Simulation summary

crystal, symmetry, functional, volume [Å³/atom], measured
orthorhombic KOH, Cmc2₁, r2SCAN+rVV10, 13.2, KOH (P21/c): volume = 14.04 Å³/atom (diffraction)